{"formula": "AuBaSe3Y", "sg": "Cmcm", "case": "positive charge carriers (holes)", "xc": "HSE06 + spin-orbit coupling", "Seebeck coefficient at 300 K (doping 1e+18 per cm³) [μV/K]": 410, "Seebeck coefficient at 300 K (doping 1e+19 per cm³) [μV/K]": 221, "Seebeck coefficient at 300 K (doping 1e+20 per cm³) [μV/K]": 86, "Seebeck coefficient at 300 K (doping 1e+21 per cm³) [μV/K]": 36}
{"formula": "NaO12Ra4Sb3", "sg": "Im-3m", "xc": "r2SCAN", "energy above hull [meV/atom]": 0.0, "cohesive energy [eV/atom]": 4.72, "density [g/cm³]": 8.25, "formation energy with spin-orbit coupling [eV/atom]": -2.280}
{"formula": "CuS8Sc5", "sg": "F-43m", "case": "600 K", "xc": "r2SCAN", "median free path (heat carriers) [nm]": 26, "median speed (heat carriers) [km/s]": 2.8, "median lifetime (heat carriers) [ps]": 8.7}
{"formula": "Sn2SeS3", "sg": "Pm", "xc": "r²SCAN+rVV10 and r²SCAN", "elastic constant (C46) [GPa]": -0.9}
{"formula": "Al3C2GaO2", "sg": "Fmm2", "xc": "PBEsol", "remark": "doubtful", "static dielectric constant": 13}
{"formula": "BeCl6Zn2", "sg": "C2/c", "xc": "r²SCAN+rVV10", "electrons per atom (filled shells, Zn 3d)": 10, "band centre from the valence band top (filled shells, Zn 3d) [eV]": -4.94, "electrons per atom (filled shells, Cl 3p)": 5.5, "band centre from the valence band top (filled shells, Cl 3p) [eV]": -1.60}
{"formula": "Bi4Ga2In5P3", "sg": "R3m", "xc": "LDA", "calculated band gap [eV]": 0.0}
{"formula": "F10Hg4Pb", "sg": "I4/m", "xc": "r2SCAN", "field gradient's asymmetry (Pb)": 0.00}
{"formula": "AgBiTe2", "sg": "R-3m", "xc": "r²SCAN+rVV10", "plasma frequency [eV]": 0.39, "rms Fermi velocity [×10⁵ m/s]": 2.86, "lowest plasma frequency [eV]": 0.38, "highest plasma frequency [eV]": 0.41, "resistivity times mean free path along best axis [×10⁻¹⁶ Ω m²]": 913}
{"formula": "SrCa2MgAu4", "sg": "R-3m", "case": "(10-10) surface, 7.2 Å film", "xc": "r2SCAN", "work function [eV]": 2.7}
{"formula": "AlGaSrTe4", "sg": "P4/nbm", "xc": "r²SCAN + spin-orbit coupling", "remark": "The undoped crystal's own electrons and holes change the coefficient by 10 μV/K or more up to 10¹⁸ per cm³ at 900 K, and the second set's often at heavier doping and lower temperature too. Those values hang on the gap, and on giving electrons and holes the same relaxation time. r2SCAN usually makes a gap too narrow. HSE06 gives these bands a gap of 1.33 eV", "undoped Seebeck coefficient with scattering by density of states (600 K) [μV/K]": -854, "undoped Seebeck coefficient with scattering by density of states (900 K) [μV/K]": -585}
{"formula": "Be", "sg": "P63/mmc", "xc": "r2SCAN", "remark": "metallic, and in good metals electrons carry most of the heat", "electronic thermal conductivity by Wiedemann Franz at 300 K [W/(m K)]": 220, "bulk over shear modulus": 0.75, "longitudinal sound speed [km/s]": 13.6, "transverse sound speed [km/s]": 9.41, "mean sound speed [km/s]": 10.2, "Debye temperature [K]": 1529, "minimum lattice thermal conductivity [W/(m K)]": 4.5, "measured": "longitudinal speed of sound 12.89 km/s (polycrystal, 295 K), transverse speed of sound 8.88 km/s (polycrystal, 295 K), mean speed of sound 9.665 km/s (Debye average of CRC Handbook measured speeds), Debye temperature 1440 K (hcp)"}
{"formula": "As2GeTe4", "sg": "R-3m", "xc": "HSE06", "calculated band gap [eV]": 0.5}
{"formula": "C5H15B10IO2", "sg": "P-1", "xc": "r²SCAN+rVV10 shifted to the HSE06 gap", "onset of direct absorption at 1 per μm [eV]": 5.03, "calculated onset above band gap [eV]": 0.07, "onset of direct absorption at 10 per μm [eV]": 6.10, "direct absorption at 589 nm [per μm]": 0.00, "efficiency of an ideal solar cell 0.5 μm thick by direct absorption [%]": 0.0}
{"formula": "Fe2BP3O12", "sg": "P63/m", "xc": "vdW-DF-cx", "remark": "in its own antiferromagnetic order", "magnetic moment [μB/atom]": 0.0}
{"formula": "O6SbTeTl", "sg": "P312", "case": "-2% (0001) biaxial strain", "xc": "PBEsol", "lowest optical phonon at the zone centre (negative if imaginary) [cm⁻¹]": 46.21, "mean electronic relative permittivity": 3.804, "long-wavelength refractive index (mean over directions)": 1.950, "birefringence (extraordinary less ordinary index)": -0.051}